r2SCAN+rVV10 run on Fd-3m Ge(110) on P-4m2 InGaP2(100) [zincblende (110)] (remark: not checked against measurements) finished: barrier height for holes going from Ge to InGaP2 = 0.85 eV, barrier height for electrons going from InGaP2 to Ge = -0.17 eV
DFT-r2SCAN run on CsHgSbTe3 [Pmn21] finished: r2SCAN-BTE phonon thermal conductivity at 300 K, maximised over all directions = 0.27 W/(m·K)
DFT-HSE06 run on LiAgAl2Te4 [#121] finished: V/N = 30.1 Å3/atom
r2SCAN+rVV10 run on Mo(PO4)2 [#164] finished: electron band mass = 0.76 m₀
DFT-HSE06 run on germanium, C_{Ge}–Li_{i} pair finished: complex binding energy (> 0 is attractive) for C_{Ge}⁰ + Li_{i}⁺¹ → (C_{Ge}-Li_{i})⁺¹ = -0.12 eV
DFT-r2SCAN run on Sr2HfTaO6 [#225] finished: elastic constant C11 = 385 GPa, elastic constant C12 = 87.3 GPa, elastic constant C44 = 64.3 GPa
DFT-r2SCAN run on wurtz-stannite AgCd2GaS4 finished: first moment of the normalized silver partial phonon density of states = 67 1/cm, first moment of the normalized cadmium partial phonon density of states = 98 1/cm, first moment of the normalized gallium partial phonon density of states = 182 1/cm, first moment of the normalized sulfur partial phonon density of states = 255 1/cm
r2SCAN+D3(BJ) run on Bi2TeI [#166], biaxially strained by -1.6% in the (0001) plane finished: a = 4.311 Å, c lattice constant = 56.38 Å, D_calc = 7.383 g/cm³, mean nearest-neighbour distance = 3.085 Å, shortest I–neighbor distance in the first coordination shell = 3.266 Å, first-shell I bond distance (max.) = 3.266 Å; vs experimental value: unstrained Bi2TeI (R-3m): a = 4.38 Å (XRD)
r2SCAN with spin–orbit coupling run on FePt3Al [#15] finished: magnetocrystalline anisotropy constant = 4.41 MJ/m³, anisotropy energy E_ani = 2.0 meV per magnetic atom, anisotropy field = 18 T, hardness parameter κ = 3.77, theoretical maximum energy product = 78 kJ/m³, spin-only magnetisation = 0.62 T
DFT-r2SCAN run on CsRb2InI6 [#146], same cell size and shape as CsRb2YI6 finished: minimum optical phonon frequency ω_min at the Γ point (imaginary modes negative) = 24.66 1/cm, average electronic part of the relative permittivity = 2.979, orientationally averaged refractive index in the long-wavelength limit = 1.726
DFT-HSE06 run on Li2CdCl4 [Imma] finished: computed bandgap = 5.17 eV
r2SCAN+rVV10 run on CaGa2Te4 [#97] finished: ratio of bulk modulus to shear modulus = 1.86, longitudinal sound velocity vL = 3.20 km/s, sound velocity vT (shear mode) = 1.79 km/s, vm = 2.00 km/s, Debye temp. = 189 K, κ_min = 0.38 W/(m·K)
DFT-HSE06 run on Fe3NbV2(PO4)6 [#146] finished: computed direct band gap = 1.63 eV
DFT-r2SCAN run on Al2Ti5N3 [#166], (01-12) slab, Al termination above Ti, Ti, N and TiN finished: surface relaxation Δz of the outer Al atoms (relative to the slab center, outward positive) = -0.23 Å
r2SCAN+rVV10 run on Ba8RhPt3 [#166] finished: V/N = 43.5 Å3/atom
DFT-r2SCAN run on CaMg2P2 [#164], uniaxially strained by -3.6% along [0001] finished: a = 4.257 Å, c lattice constant = 6.701 Å, D_calc = 2.378 g/cm³, mean nearest-neighbour distance = 2.651 Å, shortest Ca–neighbor distance in the first coordination shell = 2.979 Å, first-shell Ca bond distance (max.) = 2.979 Å
r2SCAN+rVV10 run on MnCl3F4 [#2] finished: average volume of manganese atoms by Bader partitioning = 6.6 Å3, average volume of chlorine atoms by Bader partitioning = 27.0 Å3, average volume of fluorine atoms by Bader partitioning = 14.5 Å3
DFT-HSE06 run on CaSbO2I [#63] finished: computed direct band gap = 4.07 eV
r2SCAN+rVV10 with HSE06 band edges run on Tl3BSe3 [#11], point defect B_{Se}, 4f (0.25, 0.58, 0.17), growth limit minimizing the defect's ΔHf (remark: From another starting structure this defect rearranged the whole cell, so a lower form exists, its energies are upper limits, and its levels may be wrong) finished: formation energy in the +3 charge state with the Fermi level at the valence band maximum = 3.67 eV, formation energy in the +2 charge state with the Fermi level at the valence band maximum = 3.82 eV, formation energy in the +1 charge state with the Fermi level at the valence band maximum = 3.65 eV, formation energy in the -1 charge state with the Fermi level at the valence band maximum = 5.17 eV, formation energy in the -2 charge state with the Fermi level at the valence band maximum = 6.59 eV, formation energy in the -3 charge state with the Fermi level at the valence band maximum = 8.00 eV
DFT-PBEsol run on Rb2Cu2STe [Amm2] finished: computed bandgap = 1.28 eV
DFT-r2SCAN run on La2Pd2SiAs [#187] finished: ratio of absorption cross-section to particle volume for a small sphere suspended in water at wavelengths of 400 to 700 nm = 18 μm²/μm³, ratio of absorption cross-section to particle volume for a small sphere suspended in water at wavelengths of 700 to 1350 nm = 7.0 μm²/μm³
DFT-r2SCAN run on LaPtGe2 [#71] finished: bare Drude plasma energy = 3.28 eV, minimum principal-axis bare plasma energy ħω_p,min = 2.37 eV, lowest plasmon frequency = 15.23 eV, solar absorptance of an opaque sample = 49 %, luminous transmittance of a 10 nm thick film = 26 %, spectral width of the indefinite-permittivity range = 0.00 eV
DFT-r2SCAN run on Y3NbO7 [#2] finished: enthalpy of formation = -3.64 eV/atom
DFT-r2SCAN run on KGaAs2O7 [P-1] finished: elastic constant C11 = 128 GPa, elastic constant C12 = 44.4 GPa, elastic constant C13 = 18.7 GPa, elastic constant C22 = 122 GPa, elastic constant C23 = 24.2 GPa, elastic constant C33 = 94.2 GPa
r2SCAN+U run on Ni2PaRuO8 [Cmmm] finished: D(EF) with spin-orbit interaction = 0.22 per eV per atom
DFT-r2SCAN run on MnCu12Ga3 [#123] finished: modulus of rigidity (G) = 49 GPa, tensile modulus = 132 GPa
DFT-r2SCAN run on CaTiPt2Al [#119] finished: enthalpy of formation = -1.01 eV/atom
DFT-r2SCAN run on Ba2Pd3ZnGa4 [#115] finished: modulus of rigidity (G) = 12.6 GPa, tensile modulus = 35.6 GPa, Poisson ratio (ν) = 0.41, D_calc = 7.26 g/cm³, K = 69.1 GPa, universal anisotropy index A^U = 8.4
DFT-HSE06 run on NaCuTe [#129] finished: V/N = 23.0 Å3/atom; vs experimental value: volume 22.73 Å³/atom (diffraction)
DFT-r2SCAN run on PrFeGe3 [#107] finished: elastic constant C11 = 164 GPa, elastic constant C12 = 37.3 GPa, elastic constant C13 = 56.2 GPa, elastic constant C33 = 155 GPa, elastic constant C44 = 43.0 GPa, elastic constant C66 = 58.6 GPa
r2SCAN+U run on cubic ferric fluoride [#221] finished: E_hull = 9 meV atom⁻¹, D_calc = 3.27 g/cm³; vs experimental value: FeF3 (hexagonal): density 3.52 g/cm³
r2SCAN+rVV10 with HSE06 band edges run on P6_222 TaGe2 (0001)/R-3m Ca2PI (0001) interface (remark: this method failed a lab check: a barrier's change between two metals on one substrate) finished: n-type Schottky barrier = 0.53 eV, p-type Schottky barrier = 1.80 eV